{"compound": "Np-Rh compound NpRh3", "space_group": "Pm-3m", "method": "r²SCAN", "cell volume per atom [Å3/atom]": 16.2, "observed": "volume = 16.41 Å³/atom (diffraction)"}
{"compound": "Sn2Ge2S3Te", "space_group": "Pm", "system": "2D sheet, 2L", "method": "rev-vdW-DF2", "cleavage energy [J m⁻²]": 0.52}
{"compound": "BiSbSeTe2", "system": "2D sheet, bilayer, 180° twist, Te on top of Se", "method": "r2SCAN+D3(BJ)", "calculated minimum direct energy gap [eV]": 0.745}
{"compound": "magnesium germanium nitride", "space_group": "R-3m", "method": "PBEsol", "direction-averaged hole mass mh (harmonic mean) [m₀]": 0.692, "isotropic shear modulus μ (Hill approximation) [GPa]": 152.3, "Hill-averaged Young's modulus [GPa]": 363.6, "C11 [GPa]": 454.0, "C12 [GPa]": 114.1}
{"compound": "protactinium tantalum nitride (PaTaN3)", "space_group": "Cmcm", "method": "r²SCAN", "density [g/cm³]": 12.40, "E_coh [eV per atom]": 7.38, "density of states at the Fermi level [per eV per atom]": 0.179}
{"compound": "Co3PdSi4", "space_group": "R3", "system": "+2% biaxial strain in the (10-10) plane", "method": "PBE", "calculated electronic band gap [eV]": 0.00}
{"compound": "K2RhGaH6", "space_group": "Fm-3m", "method": "HSE06", "calculated direct band gap [eV]": 1.46, "density [g/cm³]": 3.34, "formation energy with respect to competing phases [meV per atom]": 122}
{"compound": "Al2AsP", "space_group": "P-4m2", "system": "3/3 superlattice", "method": "GFN1-xTB (tight binding)", "cell volume per atom [Å3/atom]": 21.5}